Simulation summary

CoNi₈CuSn₂ in P3m1, #156 by AM05 → total magnetic moment per atom 0.26 Bohr magnetons per atom
BiRhSe in P2₁3, #198 by r2SCAN → cV(298 K) 0.182 J/(g K)
molybdenum disulfide in P-6m2, #187 by r²SCAN+rVV10 → effective mass of holes in the a–b plane 1.2 m₀, hole effective mass along c 0.74 m₀ [observed: MoS2 (2H, P63/mmc): hole mass = 0.8 m_e (in the basal plane, 20 K, ARPES)]
MnPaSeS₂ in P2₁/m, #11 by r2SCAN → Mn-projected spin moment magnitude from a calculation with spin-orbit coupling 4.22 μB, Pa-projected spin moment magnitude from a calculation with spin-orbit coupling 0.66 μB
C₁₆H₁₆N₄O₄ in P-1, #2 by r²SCAN+rVV10 → carbon 2p occupation number per atom 2.6, occupied C 2p band centre relative to the VBM -4.60 eV, hydrogen 1s occupation number per atom 0.6, occupied H 1s band centre relative to the VBM -6.30 eV, oxygen 2p occupation number per atom 4.7, occupied O 2p band centre relative to the VBM -2.34 eV
AgV₃O₈ in P2₁/m, #11 by HSE06 → ion-clamped dielectric constant 5.19, refractive index (RI) 2.28, linear birefringence 0.392, reflectivity below the band gap 0.152, electronic dipole polarizability 20.8 Å³ per formula unit
Fm-3m PbSe(100)/Fm-3m SnTe(100) by r²SCAN+rVV10 with HSE06 band edges → VBO (film − the substrate) -0.772 eV, CBO (film − the substrate) -0.716 eV
Pd₂OF₂ in I4₁/amd, #141 by HSE06 → calculated Eg 2.92 eV
Cd₂OSe in I-42d, #122, negative charge carriers (e⁻) by HSE06 + SOC → Seebeck coefficient at 900 K and a carrier concentration of 1e+18 cm⁻³ -350 μV/K, Seebeck coefficient at 900 K and a carrier concentration of 1e+19 cm⁻³ -180 μV/K, Seebeck coefficient at 900 K and a carrier concentration of 1e+20 cm⁻³ -63 μV/K
Ag₂NiRhO₄ in P2/m, #10 by r2SCAN → Curie point temperature 190 K, mean-field ordering temperature 245 K, magnon bandwidth 334 meV
Rb₃NaTh₂S₆ in C2/m, #12, at a temperature of 300 K by r²SCAN+rVV10 → lattice heat conductivity 1.6 W m⁻¹ K⁻¹, monoisotopic lattice thermal conductivity 1.6 W m⁻¹ K⁻¹, κ_lat (grain size 100 nm) 1.2 W m⁻¹ K⁻¹, lattice contribution to the thermal diffusivity 1.2 mm²/s, CV/V 1.35 MJ/(m³ K), Cv-weighted anharmonic phonon linewidth as % of frequency 2.4
PbB4O7 in Pmn21, Bi on Pb's site by r²SCAN with HSE06 band edges (remark: further charges may be stable) → 300 K emission peak width (FWHM) for capture of a VBM hole by the 0 charge state 0.72 eV